Within r2SCAN meta-GGA, orthorhombic Co₅Cu [#38] is found to have a μ_Cu of 0.06 μ_B.
Within HSE06 hybrid DFT, Nb8Ni3Ru [C2/m] (-1% biaxial strain in the (001) plane) is found to have a computed E_gap of 0.0 eV.
Sr2Mg3AlSn4 [P-4m2] was studied in r2SCAN meta-GGA, where its L* value equals 77, its a* equals 2, its b* equals -8 and its C*_ab equals 8.
MgScIrS4 [Imma] (temperature: 300) was studied in Boltzmann equation in PET-MAD, on a structure that the potential relaxed and DFT didn't, where its wave-like tunneling fraction of κ_L at 300 K from the Boltzmann transport equation with a machine learning potential equals 5.48 %, its four-phonon scattering fraction for heat-carrying phonons at 300 K (BTE, MLIP) equals 10.2 %, its phonon MFP at 50% of cumulative κ_L at 300 K from the Boltzmann transport equation with an MLIP equals 30.3 nm, its lattice thermal conductivity κ_a at 300 K (Boltzmann transport, ML potential) equals 5.83 W m⁻¹ K⁻¹, its κ_ph,b (300 K, MLIP + BTE) equals 4.02 W m⁻¹ K⁻¹ and its lattice thermal conductivity along [001] at 300 K obtained by solving the BTE with MLIP force constants equals 3.10 W m⁻¹ K⁻¹.
In the lab, MnO (Fm-3m) shows an ordered moment of 4.61 μB (for Mn, at 2 K, by neutron diffraction, on a powder). rock-salt MnO [Fm-3m] was studied in r2SCAN+U, where its spin contribution to the Mn magnetic moment equals 4.25 μ_B.
trigonal ordered Mg₀.₅Zn₀.₅O [#156] was studied in r2SCAN meta-GGA (remark: signs depend on the cell's orientation), where its piezoelectric stress constant (e15) equals -1.33 C/m2, its piezoelectric stress constant (e22) equals 1.16 C/m2, its piezoelectric stress constant (e31) equals -1.06 C/m2 and its piezoelectric stress constant (e33) equals 0.12 C/m2.
rhombohedral Bi₂CuFeO₆ [#146] was studied in HSE06 hybrid DFT, where its computed E_gap equals 1.3 eV.
The (10-14) surface of ScCrN2 [R-3m] (ending in ScCrN2 over ScCrN2) was studied in r2SCAN meta-GGA, where its height of occupied surface states above the valence-band maximum (VBM) equals 0.27 eV and its half the trace of the surface stress tensor (tensile positive) equals 3.5 N/m.
A F-for-S substitution in rhombohedral ordered Mg₀.₂Cd₀.₈S [#160] (on the 3a site, fractional coordinates 0, 0, 0.35) was studied in r2SCAN+rVV10 with HSE06 band edges, where its zero-phonon line for hole capture in charge state -1 equals 2.00 eV, its relaxation energy for hole capture in charge state -1 equals 0.78 eV, its average phonon energy ⟨ħω⟩ for hole trapping at a defect of charge -1 equals 26 meV, its lower bound on the Huang–Rhys factor S for hole capture in charge state -1 equals 29.6, its classical NMP hole-capture barrier (initial charge state -1) equals 0.47 eV and its emission peak energy for radiative hole capture in charge state -1 equals 1.21 eV.
Within r2SCAN meta-GGA, orthorhombic LaCu₄In [#65] is found to have a volume per atom of 17 Å³ per atom.
Ce3FeN [Pm-3m] was studied in r2SCAN meta-GGA (remark: not the ground state), where its computed E_gap equals 0.0 eV.
rhombohedral CsMo₆Te₇ [#148] was studied in r2SCAN+rVV10, where its computed E_gap equals 0.0 eV.
Within r2SCAN meta-GGA, tetragonal ScMgTi₂N [#123] is found to have an imaginary dielectric function ε_2 (interband only) at 3 eV of 13 and an imaginary dielectric function ε_2 (interband only) at 5 eV of 6.4.
Within r2SCAN+U, tetragonal PbCo₂V₂O₈ [#110] is found to have a distance between the nearest vanadium and oxygen atoms of 1.70 Å, a distance between the nearest cobalt and oxygen atoms of 2.05 Å and a distance between the nearest lead and oxygen atoms of 2.43 Å.
hexagonal SrRh₆SiP₃ [#187] was studied in r2SCAN meta-GGA, where its V_zz at the P nucleus equals 1.95 ×10²¹ V/m² and its EFG asymmetry parameter η at the P site equals 0.66.
tetragonal Ag₂MnGaSe₄ [#82] was studied in r2SCAN+rVV10, where its μ_Mn equals 4.02 μ_B and its μ_Se equals -0.06 μ_B.
Cr2Fe5 [I4/mmm] was studied in r2SCAN meta-GGA, where its mean net atomic charge of Cr from Bader analysis equals 0.19 e and its mean net atomic charge of Fe from Bader analysis equals -0.08 e.
Within vdW-DF2, orthorhombic bismuth zinc oxyborate (Bi₂ZnB₂O₇) [#32] is found to have a B_0 of 89 GPa.
Within r2SCAN+rVV10, the Ag(001)/La₂SiO₅(1̄01) interface (remark: this method failed a lab check: a work of adhesion's change between two substrates) is found to have a work of separation of 0.750 J/m2, an adhesion work (no more than twice the surface energy of the metal) of 0.748 J/m2 and a contact angle of 115 deg.
Mobile holes (h⁺) in orthorhombic Cu₂SiSe₃ [#36] was studied in r2SCAN + spin-orbit coupling (remark: The undoped crystal's own electrons and holes change the coefficient by 10 μV/K or more up to 10¹⁸ per cm³ at 900 K, and the second set's often at heavier doping and lower temperature too. Those values hang on the gap, and on giving electrons and holes the same relaxation time. r2SCAN usually makes a gap too narrow. HSE06 gives these bands a gap of 1.68 eV), where its Seebeck coefficient at 300 K and a carrier concentration of 1e+18 cm⁻³ equals 541 uV/K, its Seebeck coefficient at 300 K and a carrier concentration of 1e+19 cm⁻³ equals 346 uV/K, its Seebeck coefficient at 300 K and a carrier concentration of 1e+20 cm⁻³ equals 175 uV/K and its Seebeck coefficient at 300 K and a carrier concentration of 1e+21 cm⁻³ equals 70 uV/K.
Within DFT (PBEsol), the (1 0 3) tetragonal Sc₂GaGeO₂ surface [#115] is found to have a surface energy per unit area of 1.1 J/m2.
Within DFT-LDA, orthorhombic KCuTe [#63] is found to have a computed E_gap of 1.4 eV.
rhombohedral zinc hexafluorostannate (ZnSnF₆) [#148] (at T = 600 K) was studied in r2SCAN meta-GGA, where its phonon frequency at 50% of cumulative κ_lat (grain size 100 nm) equals 64 cm^-1 and its phonon frequency at 90% of cumulative κ_lat (grain size 100 nm) equals 177 cm^-1.
orthorhombic MnTi₂SbO₈ [#65] was studied in r2SCAN+U, where its Néel temperature T_N equals 9.1 K, its mean-field ordering temperature equals 40 K, its Curie-Weiss temperature θ_CW equals -45 K, its magnon bandwidth equals 5.2 meV and its maximum magnon velocity v_max equals 5.0 km/s.
When MgO (Fm-3m) is measured, the band gap is 7.83 eV. B2 magnesium oxide was studied in TASK, where its computed E_gap equals 5.1 eV.
Co2Sc3B2N3 [I4/mmm] was studied in r2SCAN meta-GGA, where its real part ε_1 of the complex permittivity for 633 nm light equals 6.7 and its optical dielectric constant (imaginary part, 633 nm) equals 9.7.
In experiments on Ba(ClO4)2 (hexagonal), the density is 3.681 g/cm³ (298 K). orthorhombic barium perchlorate (Ba(ClO₄)₂) [#70] was studied in r2SCAN meta-GGA, where its shear modulus equals 15.6 GPa, its E equals 41.5 GPa, its Poisson's ratio (μ) equals 0.33, its density equals 3.64 g/cc, its bulk modulus of elasticity equals 40.1 GPa and its A^U equals 0.58.
A (0 0 1)-oriented surface of tetragonal molybdenum borosilicide (Mo₅SiB₂) [#140] (terminated by half a plane of Si, with 2 Mo beneath) was studied in r2SCAN meta-GGA, where its Δz of surface Si (positive away from the slab center) equals -0.03 Å.
When Cr2S3 (R-3) is measured, the band gap is 0.98 eV (powder, UV-Vis absorption). rhombohedral chromium(III) sulfide [#148] was studied in HSE06 hybrid DFT, where its computed minimum direct band gap equals 1.40 eV.
Within r2SCAN meta-GGA, orthorhombic ordered Rb₂Zr₀.₅Ti₀.₅Bi₂ [#23] is found to have a hole conductivity effective mass (directional harmonic mean) of 0.345 m_e, a Voigt–Reuss–Hill shear modulus of 5.80 GPa, a Young's modulus (Voigt–Reuss–Hill average) of 15.51 GPa, a Poisson's ratio ν_H in the Hill approximation of 0.336 and an aggregate compressional wave velocity V_P of 2.185 km/s.
the (1 0 0) monoclinic ordered AgAlS₀.₅Se₁.₅ surface [#5] (16.3 Å thick) was studied in HSE06 hybrid DFT, where its E_vac − E_CBM equals 4.4 eV.
tetragonal Sr₂FeO₃Cl [#129] was studied in r2SCAN+U, where its E_above_hull equals 0.0 meV/atom and its density equals 4.70 g/cc.